Computed values

Crystal & Space group & Case & Method & Remark & Highest zone-center phonon [cm-1] & experiment \\
\hline
ordered Ga0.5Al0.5N & P4/mmm & ε = -3% along [001], all other strain components zero & PBEsol & without LO-TO splitting & 715 & - \\
3C-SiC & F-43m & +0.5% biaxial strain in the (001) plane & PBEsol & without LO-TO splitting & 783 & unstrained SiC (3C (zinc blende), F-43m): highest zone-centre phonon 797.5 cm⁻¹ (292 K, FTIR reflectance) \\
rock-salt ZrN & Fm-3m & at 5 GPa & PET-OMAD-S (machine-learned potential) & without LO-TO splitting & 524 & - \\
Fe3CoPtNi & Amm2 & - & EAM (force field) & without LO-TO splitting & 284 & - \\
LuSeCl & Pmmn & - & r2SCAN+D4 & without LO-TO splitting & 250 & - \\
Al2AsSb & P-4m2 & - & PBEsol & without LO-TO splitting & 355 & - \\
Ba2Nb3VO12 & P1 & - & r2SCAN & without LO-TO splitting & 869 & - \\
antifluorite dilithium selenide & - & under uniaxial strain of +1% in the [111] direction & PBEsol & without LO-TO splitting & 352 & - \\
CoAl3 & P4/mmm & - & PBEsol & without LO-TO splitting & 319 & - \\
cubic antiperovskite Sr3NSb & - & - & PBEsol & without LO-TO splitting & 237 & - \\
TaMo2 & I4/mmm & - & PBE & without LO-TO splitting & 268 & - \\
hexagonal vanadium diboride & - & pressurized to 15 GPa & PBE & without LO-TO splitting & 978 & - \\
ZrMoN2 & P-6m2 & - & SevenNet-l3i5 (machine-learned potential) & without LO-TO splitting & 695 & - \\
IrCu & P4/mmm & - & PBEsol & without LO-TO splitting & 257 & - \\
ceria (ceric oxide) & - & pressurized to 10 GPa & PBEsol & without LO-TO splitting & 467 & CeO2 (fluorite, Fm-3m) at ambient pressure: highest zone-centre phonon 465 cm⁻¹ \\
L11 PtCu & - & +3% equibiaxial strain in (0001), other strain components zero & PBEsol & without LO-TO splitting & 223 & - \\
hcp titanium & - & pressurized to 10 GPa & LDA & without LO-TO splitting & 259 & - \\
Rb4Sr2Sb2O & I4/mmm & - & r2SCAN+rVV10 & without LO-TO splitting & 351 & - \\
LiSbTe2 & R-3m & - & PBEsol & without LO-TO splitting & 215 & - \\
TiMoN2 & P-6m2 & - & PBEsol & without LO-TO splitting & 606 & - \\
wurtzite CdSe & P63mc & - & PET-OMAD-S (machine-learned potential) & without LO-TO splitting & 184 & - \\
defect chalcopyrite HgAl2Te4 & - & - & PET-OMAD-S (machine-learned potential) & without LO-TO splitting & 331 & - \\
WMoC & P3m1 & same cell size and shape as HfMoC & r2SCAN & without LO-TO splitting & 526 & - \\
Ac2Zr3O9 & P-1 & - & r2SCAN & without LO-TO splitting & 764 & - \\